Computed values

With r2SCAN+rVV10, we obtain for C11H15N3O3 (space group P21) an average QTAIM charge of C of 0.33 e, an average QTAIM charge of H of 0.07 e, an average QTAIM charge of O of -0.77 e and an average QTAIM charge of N of -0.76 e. With r2SCAN+rVV10, we obtain for ZrP<sub>2</sub>S<sub>6</sub> (space group R3) an average volume per atom of 23.6 A^3/atom. With DFT-HSE06, we obtain for CaAg<sub>2</sub>(CO<sub>3</sub>)<sub>2</sub> (space group R-3) a calculated E<sub>g</sub> (direct) of 3.79 eV and a calculated electronic band gap E<sub>g</sub> with SOC included of 3.27 eV. Calculations on LaCrAl<sub>4</sub> (space group Pmma) with DFT-r2SCAN yield a plasma frequency ω<sub>p</sub> of 2.54 eV, a square root of the mean-square Fermi velocity of 4.14 ×10⁵ m/s, a bulk resistivity × electron mean free path of 35.6 ×10⁻¹⁶ Ω m², a minimum plasma frequency of 2.39 eV, a ħω_p (max) of 2.63 eV and a ρλ along the most favorable axis of 32.5 ×10⁻¹⁶ Ω m². Calculations on layered perovskite La<sub>2</sub>Ti<sub>2</sub>O<sub>7</sub> (space group P2<sub>1</sub>) with revPBE+D3 yield a lattice parameter along the a axis of 7.772 Å, a lattice parameter b of 5.557 Å, a unit-cell parameter c of 13.069 Å and a beta of 98.59 °. In the lab, it shows a = 7.81, b = 5.55, c = 13.02 Å (X-ray diffraction, on the paper's own axes). Calculations on Sc<sub>2</sub>Co<sub>3</sub>Al (space group P6<sub>3</sub>/mmc) (same cell size and shape as Sc<sub>2</sub>Co<sub>3</sub>In) with DFT-PBEsol yield a net spin moment of 0.32 μB per atom. With DFT (LDA), we obtain for a ZnIn<sub>2</sub>SnSb<sub>4</sub>(100) slab (space group I-42m) (16.0 Å thick film) a surface ionization energy of 4.91 eV. With DFT-r2SCAN, we obtain for Sc<sub>2</sub>MnPd<sub>5</sub> (space group Pbam) an avg. Bader vol. (Sc) of 10.0 Å3, an avg. Bader vol. (Mn) of 12.2 Å3 and an avg. Bader vol. (Pd) of 19.0 Å3. With r2SCAN+rVV10, we obtain for C<sub>32</sub>H<sub>26</sub>N<sub>2</sub> (space group P-1) a calculated E<sub>g</sub> (direct) of 2.43 eV. With DFT-r2SCAN, we obtain for Ce<sub>2</sub>Mo<sub>2</sub>C<sub>3</sub> (space group C2/m) an avg. Bader vol. (Ce) of 18.9 Å3, an avg. Bader vol. (Mo) of 15.7 Å3 and an avg. Bader vol. (C) of 12.4 Å3. With DFT-r2SCAN, we obtain for NiRuIr6 (space group P4/mmm) a magnitude of the spin contribution to the nickel magnetic moment in the presence of SOC of 0.54 μB. Calculations on Zr<sub>6</sub>BAs<sub>2</sub> (space group P-62m) with DFT-r2SCAN yield a minimum zirconium–boron bond distance d<sub>min</sub> of 2.53 Å and a minimum zirconium–arsenic bond distance d<sub>min</sub> of 2.84 Å. Calculations on BiAuO(SO4) (space group P-421m) with r2SCAN+rVV10 yield a net spin moment of 0.00 μB per atom. With r2SCAN+rVV10 shifted to the HSE06 gap, we obtain for TlCuPuSe3 (space group Cmcm) a RI (long-wavelength limit) of 3.22, an electronic dielectric constant of 10.4, a real part of the complex refractive index at 589 nm of 2.52, a zero-frequency electronic birefringence Δn(0) of 0.605, a birefringence at 589 nm of 0.602 and a photon energy at which the direct absorption coefficient reaches 1 μm⁻¹ of 1.29 eV. Calculations on Mg2NiSbO6 (space group P21/m) with r2SCAN+U yield an opposite-spin valence band edge below the VBM of 0.23 eV and a width of the fully spin-polarized energy window above the CBM of 2.04 eV. With DFT-HSE06, we obtain for BaNi<sub>2</sub>P<sub>2</sub> (space group I4/mmm) (+3.6% biaxial strain parallel to (001), zero out-of-plane strain) (remark: doubtful: it relaxed to a cell whose proportions differ from the given one's by over 8%) a lowest zone-centre optic mode frequency (negative when imaginary) of -75.72 cm⁻¹. With DFT-r2SCAN, we obtain for Sr<sub>2</sub>Pt<sub>3</sub>Zn<sub>4</sub>In (space group P-4m2) a minimum platinum–zinc bond distance d<sub>min</sub> of 2.54 Å, a minimum zinc–indium bond distance d<sub>min</sub> of 2.69 Å and a minimum strontium–platinum bond distance d<sub>min</sub> of 3.24 Å. Calculations on C<sub>14</sub>H<sub>8</sub>Mn<sub>2</sub>N<sub>12</sub>W (space group P-1) with r2SCAN+rVV10 yield a zz component of the W electric-field-gradient tensor in its principal axis system of 19.7 ×10²¹ V/m² and a tungsten electric field gradient (EFG) asymmetry parameter of 0.62. With DFT-r2SCAN, we obtain for TaRh<sub>6</sub>Sb (space group Pmma) a density ρ of 12.92 g cm⁻³, an energy relative to competing phases of -4 meV per atom, a cohesive energy of 5.86 eV per atom and an electronic DOS g(E<sub>F</sub>) of 0.54 per eV per atom. With r2SCAN+rVV10, we obtain for Ba<sub>3</sub>In<sub>2</sub>P<sub>4</sub> (space group Pnnm) (at T = 300 K) a median velocity of phonons carrying heat along the best-conducting direction of 1.6 km/s and a median τ<sub>ph</sub> (heat carriers, highest-κ direction) of 18 ps. Calculations on V<sub>2</sub>Nb<sub>2</sub>CN (space group P3m1) with vdW-DF-C09 yield a calculated VBM–CBM gap of 0.00 eV. With DFT-r2SCAN, we obtain for Y<sub>6</sub>PuO<sub>12</sub> (space group R-3) an effective valence band density of states (300 K) of 7.5e+20 cm⁻³, a VB1–VB2 splitting in the spin channel of the VBM of 0.63 eV and an energy offset to the valence-band maximum of the other spin channel of 0.78 eV. Calculations on ZnO/Mg<sub>0.125</sub>Cd<sub>0.1875</sub>Zn<sub>0.6875</sub>O on a (0001) ZnO substrate with HSE06 with spin–orbit coupling yield a conduction band offset (Mg<sub>0.125</sub>Cd<sub>0.1875</sub>Zn<sub>0.6875</sub>O relative to ZnO) of -0.280 eV, a calculated band gap of ZnO of 2.47 eV and a calculated band gap of Mg<sub>0.125</sub>Cd<sub>0.1875</sub>Zn<sub>0.6875</sub>O of 2.26 eV. With DFT-r2SCAN, we obtain for FrK<sub>2</sub>Au<sub>3</sub>Sb<sub>2</sub> (space group R-3m) a hole eff. mass (directional harmonic avg.) of 0.382 m₀. Calculations on Y4Pt3Si (space group Pmm2) with DFT-r2SCAN yield a density of states at the Fermi level with spin-orbit coupling of 0.60 per eV per atom and an atomisation energy per atom including spin-orbit effects of 5.75 eV per atom. Calculations on Na<sub>2</sub>Tl<sub>3</sub>Cd<sub>2</sub>Te<sub>5</sub> (space group C2/m) with r2SCAN+rVV10 yield an average volume per atom of 31.8 A^3/atom. With r2SCAN+rVV10, we obtain for P4/nmm ZrSiSe (001)/I-42d SiO<sub>2</sub> (110) a shortest nearest-neighbour distance across the interface of 2.34 Å and an interface dipole barrier of -1.46 eV. With DFT-r2SCAN, we obtain for a TiNb<sub>2</sub>Zn<sub>6</sub>(10-10) slab (space group P6/mmm) (6.3 Å thick film) an average DOS within approximately ±0.2 eV of the Fermi level of 0.923 states/eV per atom. Calculations on C<sub>24</sub>H<sub>12</sub>I<sub>4</sub>N<sub>2</sub> (space group P-1) with r2SCAN+rVV10 shifted to the HSE06 gap yield a calculated absorption edge offset above E<sub>g</sub> of 0.27 eV, a photon energy at which the direct absorption coefficient reaches 10 μm⁻¹ of 2.65 eV, a direct-transition absorption coefficient α(589 nm) of 0.58 per μm and a maximum theoretical PV efficiency for a 0.5-micrometer-thick absorber (direct absorption only) of 15.8 %. With DFT-r2SCAN, we obtain for K<sub>2</sub>Li<sub>2</sub>TiS<sub>4</sub> (space group P4<sub>2</sub>/mcm) a potassium 3p occupation number per atom of 6.0, a K 3p-band center vs. VBM (occupied states) of -13.40 eV, a titanium 3d occupation number per atom of 2.7, a sulfur 3p occupation number per atom of 5.0 and a S 3p-band center vs. VBM (occupied states) of -1.71 eV. With TPSS, we obtain for CO<sub>2</sub> (space group P4<sub>2</sub>/mnm) a formation energy per atom of 0.18 eV per atom. Calculations on CsNaPuBr<sub>6</sub> (space group P-31c) with r2SCAN+rVV10 shifted to the HSE06 gap yield a calculated absorption edge offset above E<sub>g</sub> of 0.09 eV, a photon energy at which the direct absorption coefficient reaches 10 μm⁻¹ of 3.04 eV, a direct-transition absorption coefficient α(589 nm) of 0.00 per μm and a maximum theoretical PV efficiency for a 0.5-micrometer-thick absorber (direct absorption only) of 10.9 %.